Simulation summary

UAsTe (P4/nmm, tetragonal) | LDA | volume 23.3 Å³ per atom; vs expt.: volume 25.36 Å³/atom (diffraction)
wilhelmkleinite (ZnFe2As2O10H2), (001) surface plane, O termination above a half-occupied layer of Fe2O2 and AsO, from the bulk band edges | HSE06 | surface electron affinity 4.00 eV
Pd2Mg (Pnma, orthorhombic) | r2SCAN | volume 15.3 Å³ per atom
Ge8S3Se4Te (Pm, monoclinic), neutral missing S atom (site 2 of 3), supercell size: 32 atoms | rVV10 | computed widest gap near the Fermi level 0.602 eV | computed gap between filled and empty levels 0.602 eV
zinc-blende indium monophosphide, Be interstitial migration, q=+2 | CCSD(T) embedded in RPA+ | migration barrier (in all three dimensions) 1.03 eV
C9H8N4 (P42/n) | r²SCAN+rVV10 | field gradient Vzz (N) 0.80 ×10²¹ V/m² | field gradient's asymmetry (N) 0.32 | quadrupole coupling size (N) 0.394 MHz | highest NQR line (N) 0.327 MHz
Sn (100)/BaWO4 (101) (scheelite type) interface | r²SCAN+rVV10 with HSE06 band edges | electron barrier 2.57 eV
Ni2Lu3O6 (I4/mmm, tetragonal) | HSE06 | computed band gap 0.00 eV